Calculated properties

compound	space group	system	measured	theory	remark	result
Na$_{2}$Sn$_{3}$Te$_{6}$	C2/m	-	-	r2SCAN+rVV10	-	reflectance dip wavelength 440 nm; reflectivity at the dip wavelength 32 %
monoclinic hafnium(IV) oxide	-	Ca$_{Hf}$ center	-	DFT-HSE06	the host may rearrange around Ca_Hf(0)	metastable (-1/0) level relative to the valence band maximum 1.55 eV; metastable (-1/0) level's depth below the conduction band minimum 4.13 eV
Sc$_{2}$HfN$_{3}$	P$\bar{3}$m1	-	-	WC	-	DOS within ~0.2 eV of E$_{F}$ 0.178 states/eV per atom
Na2CuV2O4F6·2H2O	P21/c	-	-	DFT-HSE06	-	high-frequency relative permittivity 2.70; index of refraction 1.64; optical birefringence 0.178; electronic zero-frequency reflectivity R(0) 0.059; α$_{el}$ 18.8 Å³ per formula unit
KTP-type RTP	-	H$_{i}$ center	-	r2SCAN with HSE06 band edges	-	ZPL position for hole capture by a center of charge 0 3.99 eV; Franck–Condon shift for hole capture at charge 0 0.57 eV; average vibrational quantum for hole capture by a center of charge 0 95 meV; lower bound to the Huang-Rhys S factor for hole capture at a centre in charge state 0 6.0; classical NMP hole-capture barrier (initial charge state 0) 5.10 eV; PL band maximum ħω_max for radiative capture of a VBM hole in charge state 0 3.42 eV
rock-salt SrS	Fm-3m	self-trapped electron	-	r2SCAN+rVV10	no self-trapped carrier was found	self-trapping energy E$_{ST}$ 0.00 eV
YbAl$_{3}$ (ytterbium trialuminide)	Pm$\bar{3}$m	-	shear modulus 73.6 GPa (polycrystal, 295 K, resonant ultrasound spectroscopy), Young's modulus 174 GPa (polycrystal, pulsed electric current sintered, resonant ultrasound spectroscopy), Poisson's ratio 0.182 (polycrystal, PECS sintered), density 5.683 g/cm³ (X-ray density), bulk modulus 65.2 GPa (powder, 295 K, synchrotron X-ray diffraction in a diamond anvil cell to 40 GPa)	DFT-r2SCAN	-	shear modulus G 71.7 GPa; Young's modulus 164 GPa; negative ratio of transverse to axial strain 0.14; ρ$_{calc}$ 5.70 g/cm³; bulk modulus 76.3 GPa; elastic anisotropy (universal index) 0.05
Na2Pd3O4	Immm	at 300 K	-	DFT-r2SCAN	-	lattice heat conductivity 20 W/mK; monoisotopic lattice thermal conductivity 20 W/mK; lattice thermal conductivity including grain-boundary scattering (100 nm grains) 13 W/mK; lattice thermal diffusivity α$_{L}$ 7.1 mm²/s; isochoric heat capacity Cv 2.75 MJ/(m³ K); heat-capacity-weighted anharmonic linewidth (% of frequency) 1.0
C36H16F10O2	P-1	-	-	r2SCAN+rVV10	-	EFG tensor eigenvalue V$_{zz}$ for O -18.3 ×10²¹ V/m²; η$_{Q}$(O) 0.33; magnitude of e²qQ/h at the O site 11.4 MHz; highest NQR transition frequency for O 3.34 MHz
GaSbS	Cmc21	-	-	r2SCAN+rVV10	-	spectral reflectance R(λ) at 450 nm 33 %; spectral reflectance R(λ) at 550 nm 46 %; spectral reflectance R(λ) at 633 nm 57 %; spectral reflectance R(λ) at 650 nm 60 %
CoPt$_{2}$O$_{6}$	P$\bar{3}$1m	at 600 kelvin	-	r2SCAN+U	metallic, and in good metals electrons carry most of the heat; the lattice part leaves out scattering by electrons, so may be too high	lattice heat conductivity 9.4 W/mK; monoisotopic lattice thermal conductivity 9.4 W/mK; lattice thermal conductivity including grain-boundary scattering (100 nm grains) 7.1 W/mK; lattice thermal diffusivity α$_{L}$ 2.6 mm²/s; isochoric heat capacity Cv 3.55 MJ/(m³ K); heat-capacity-weighted anharmonic linewidth (% of frequency) 1.4
PrGaTe$_{2}$	P2$_{1}$/m	-	-	r2SCAN+rVV10	-	shear modulus G 35 GPa; Young's modulus 86 GPa